Simulation summary

At the DFT (PBEsol) level, Ca3TlCd2 in P-3m1 shows a volume of 27 Å³/atom.
At the a learned potential (on structures that it relaxed and DFT didn't) level, TiWC2 in P63/mmc (ion: Cu, by: interstitial, directions: 1) shows a migration barrier for interstitial Cu, by a learned potential of 1.85 eV.
According to DFT (PBE), B1 CTi has a density of 4.89 g/cm³, a cohesive energy of 7.40 eV/atom and a states at Fermi level of 0.14 per eV per atom. Experimentally, CTi (Fm-3m) has a density of 4.93 g/cm³ (face-centred cubic, 298 K) and a cohesive energy of 328 kcal/mol.
At the DFT (r2SCAN) level, Ac3Ir in P-3m1 shows a density of 8.88 g/cm³, a cohesive energy of 4.86 eV/atom and a states at Fermi level of 0.931 per eV per atom.
According to SevenNet-l3i5 (machine-learned potential), As2NaTa in R-3m has a lowest optical phonon at the zone centre (negative if imaginary) of 89.75 cm⁻¹.
According to hybrid DFT (HSE06), Br4Cs2Sr in I4/mmm has a calculated least direct gap of 5.51 eV.
According to r2SCAN+rVV10, KNaIrO4 in C2/c has a formation energy of -1.3 eV/atom.
According to DFT (r2SCAN), B4MoTi in Cmcm has a net magnetic moment of 0.0 μB/atom.
At the DFT (r2SCAN) level, thoreaulite (O6SnTa2) shows a volume of 13 Å³/atom. When O6SnTa2 (Cc) is measured, the volume is 12.85 Å³/atom (diffraction).
According to DFT (r2SCAN), Bi3Cs7Cu2 in R-3m has a net magnetic moment of 0.0 μB/atom.
At the vdW-DF2 level, an atomically thin sheet of MoO6W in Pmn2_1 (2 layers) shows a cleavage energy of 0.4 J/m2.
According to DFT (r2SCAN), CuFeN2Sr2 in P4_2/mnm has a calculated band gap of 0.1 eV.
At the DFT (r2SCAN) level, NbCo4Be2Si2 in P4/nmm shows a density of 7.07 g/cm³, an energy above competing phases of 28 meV/atom, a cohesive energy of 5.19 eV/atom and a states at Fermi level of 0.32 per eV per atom.
According to r2SCAN+rVV10, Co3SiGe in P-6m2 (1 + 1 superlattice) has a calculated band gap of 0.0 eV.
According to vdW-DF-cx, NaBiSe2 in R-3m has a calculated smallest direct gap of 1.342 eV.
According to PBE+D3(BJ), a sheet of 1T-HfS2 in P-3m1 (3 layers) has a cleavage energy of 0.4 J/m2.
According to DFT (r2SCAN), pyrite-type OsSe2 has a bulk modulus of 172 GPa.
According to DFT (r2SCAN), AsCuLiO4 in Imma has a volume of 10 Å³/atom.
According to DFT (PBEsol), MoTaW in P3m1 has a phonon-limited resistivity at 300 K of 4 μΩ cm.
At the DFT (PBEsol) level, B2ClLaO4 in P-1 shows a density of 4.06 g/cm³.
At the DFT (r2SCAN) level, BaFeLa2S5 in I4/mcm shows a largest atomic moment of 3.24 μB, a magnetisation of 0.00 T and a lead of parallel spins over the best other order of -1 meV per magnetic atom.
At the r2SCAN+D3(BJ)-ATM level, a neutral Ga-site vacancy (site 2 of 3) in Ga3In2Sb5 in P1 (30-atom cell) shows a calculated gap between filled and empty levels of 0.000 eV.
According to r2SCAN+rVV10, CsCu2O(OH) in Cm has a density of 4.46 g/cm³, an energy above competing phases of 87 meV/atom and a cohesive energy of 3.75 eV/atom.
At the r2SCAN0 level, F7TlY2 in Cmmm shows a net magnetic moment of 0.0 μB/atom.
At the hybrid DFT (HSE06) level, Al2NbO6Rb in P-31m shows a bulk modulus in HSE06 of 65 GPa, a shear modulus in HSE06 of 27 GPa and a Young's modulus in HSE06 of 71 GPa.
At the WC level, AlAs shows a hole mass (harmonic mean over directions) of 0.229 m_e.
At the vdW-DF-C09 level, rock-salt BaSe in Fm-3m (-1% uniaxial strain along [110]) (remark: doubtful) shows a mean electron effective mass of 0.36 m_e.
At the r2SCAN+rVV10 level, BiBr3 in R-3c shows a density of 5.59 g/cm³, an energy above competing phases of 29 meV/atom and a cohesive energy of 2.53 eV/atom. In experiments on BiBr3 (P21/c), the density is 5720 kg/m³ (298 K) and the cohesive energy is 1.96 eV per atom (heats of formation).
According to hybrid DFT (HSE06), KS2V in R-3m has a calculated band gap of 2.0 eV.
According to DFT (r2SCAN), MnFeCoIr in F-43m has a density of 11.67 g/cm³, an energy above competing phases of 94 meV/atom, a cohesive energy of 5.19 eV/atom and a states at Fermi level of 0.33 per eV per atom.
According to DFT (PBEsol), LuScRu2 in Fm-3m has a logarithmic mean energy of the phonons that couple of 15.6 meV, a London penetration depth without defects of 36 nm, a coherence length without defects of 1792 nm and a product of λ and the phonons' mean square energy of 126 meV².
According to hybrid DFT (HSE06), AlCaLuO4 in I4mm has a calculated band gap of 5.5 eV.